{"formula": "GdRuAsO (ZrCuSiAs type, tetragonal, P4/nmm, Z = 2, 300 K, powder XRD)", "source": "experimental", "cell volume [Å³]": 132.4}
{"formula": "K3Mo2Br9 (P63/m, Z = 2, diffraction)", "source": "experimental", "cell volume [Å³]": 851.4}
{"formula": "KAlF4 (tetragonal, P4/mbm, Z = 2, neutron diffraction)", "source": "experimental", "cell volume [Å³]": 156.8}
{"formula": "SrAu2Ge2 (I4/mmm, Z = 2, single crystal, single-crystal X-ray diffraction)", "source": "experimental", "cell volume [Å³]": 210.5}
{"formula": "CaCuP (P63/mmc, 6 atoms per cell, powder XRD)", "source": "experimental", "cell volume [Å³]": 111.5}
{"formula": "SrSbSe2F (P4/nmm, 10 atoms per cell, powder diffraction)", "source": "experimental", "cell volume [Å³]": 249.9}
{"formula": "TaRh3 (Pm-3m, 4 atoms per cell, diffraction)", "source": "experimental", "cell volume [Å³]": 57.51}
{"formula": "HgLi (CsCl type (B2), Pm-3m, 2 atoms per cell)", "source": "experimental", "cell volume [Å³]": 35.74}
{"formula": "PtSe2 (CdI2 type, P-3m1, 3 atoms per cell, 776 K)", "source": "experimental", "cell volume [Å³]": 61.99}
{"formula": "NbBO4 (I41/amd, 24 atoms per cell, diffraction)", "source": "experimental", "cell volume [Å³]": 211.5}
{"formula": "RbCoF3 (cubic perovskite, Pm-3m, 5 atoms per cell)", "source": "experimental", "cell volume [Å³]": 70.29}
{"formula": "Ag2O (cuprite type, Pn-3m, 6 atoms per cell)", "source": "experimental", "cell volume [Å³]": 105.8}